{"compound": "tetragonal Ta₅WPb(001)", "space_group": "P4/nmm", "method": "r2SCAN+rVV10", "surface energy [J/m2]": 0.32}
{"compound": "trigonal CaAl₂SiP", "space_group": "P3m1", "method": "r²SCAN", "volume [Å³/atom]": 20.3}
{"compound": "trigonal CrTiWN₃", "space_group": "P3m1", "method": "PET-OMat-S (machine-learned potential)", "bulk modulus [GPa]": 274}
{"compound": "tetragonal NbAs", "space_group": "I4₁md", "method": "PET-OMAD-S (machine-learned potential)", "shear modulus (Hill average) [GPa]": 75.47, "Young's modulus (Hill average) [GPa]": 194.8, "elastic constant C11 [GPa]": 242.3, "elastic constant C12 [GPa]": 146.3, "elastic constant C13 [GPa]": 110.3, "elastic constant C33 [GPa]": 195.9}
{"compound": "half-Heusler TiPtGe", "method": "r2SCAN+SOC", "calculated smallest direct gap [eV]": 1.871}
{"compound": "Ta5NiH4", "space_group": "P-4m2", "method": "r²SCAN", "density [g/cm³]": 14.43, "energy above competing phases [meV/atom]": 124, "cohesive energy [eV/atom]": 5.48, "states at Fermi level [per eV per atom]": 0.50}
{"compound": "Ge3(PO4)Cl3", "space_group": "R3", "method": "HSE06", "calculated band gap [eV]": 4.80}
{"compound": "cubic perovskite CsCaF3", "space_group": "Pm-3m", "system": "at 6 GPa", "observed": "CsCaF3 (perovskite, Pm-3m) at ambient pressure: a = 4.52 Å", "method": "PBEsol", "lattice constant a [Å]": 4.364, "density [g/cm³]": 4.595, "mean distance to the nearest neighbour [Å]": 2.363, "shortest distance from Ca to its first shell of neighbours [Å]": 2.182, "longest distance from Ca to its first shell of neighbours [Å]": 2.182, "change in volume [%]": -8.576}
{"compound": "rhombohedral Y₂NbRu₃", "space_group": "R3̄m", "method": "r²SCAN", "density [g/cm³]": 8.49, "energy above competing phases [meV/atom]": 14, "cohesive energy [eV/atom]": 5.95, "states at Fermi level [per eV per atom]": 0.66}
{"compound": "cubic Mg₂SiO₄", "space_group": "Fd3̄m", "system": "uniaxial [001] strain of +1.6%", "observed": "unstrained Mg2SiO4 (forsterite, Pnma): thermal conductivity 3.3 W/(m K) (ceramic), thermal conductivity 5.06 W/(m K) (293 K), thermal conductivity 3.336 W/(m K) (ceramic)", "method": "PBEsol", "lowest optical phonon at the zone centre (negative if imaginary) [cm⁻¹]": 193.6, "mean lattice thermal conductivity at 300 K [W/(m K)]": 28.24, "lattice thermal conductivity across the c axis at 300 K [W/(m K)]": 29.26, "lattice thermal conductivity along the c axis at 300 K [W/(m K)]": 26.22, "mean lattice thermal conductivity at 300 K with a single isotope of each element [W/(m K)]": 29.00}
{"compound": "rhombohedral CsSnCl₃", "space_group": "R3c", "observed": "CsSnCl3 (Pm-3m): volume 33.35 Å³/atom (diffraction)", "method": "r2SCAN+rVV10", "volume [Å³/atom]": 33.6}
{"compound": "monoclinic NbOBr₂", "space_group": "C2", "method": "HSE06", "calculated least direct gap [eV]": 1.95}
{"compound": "cubic Au₃Cd", "space_group": "Pm3̄m", "method": "r²SCAN", "density [g/cm³]": 16.21, "cohesive energy [eV/atom]": 2.99, "states at Fermi level [per eV per atom]": 0.29}
{"compound": "tetragonal Cu₂Se", "space_group": "P4₃2₁2", "observed": "Cu2Se (phase not stated): density 6.84 g/cm³ (294 K), cohesive energy 3.34 eV per atom (heats of formation)", "method": "r²SCAN", "density [g/cm³]": 6.98, "energy above competing phases [meV/atom]": 64, "cohesive energy [eV/atom]": 3.53}
{"compound": "tetragonal B₃N₂P", "space_group": "I4̄m2", "method": "GFN1-xTB (tight binding)", "lowest optical phonon at the zone centre (negative if imaginary) [cm⁻¹]": 328.4}
{"compound": "CsCl-type LaIn", "method": "PBE", "formation energy [eV/atom]": -0.52}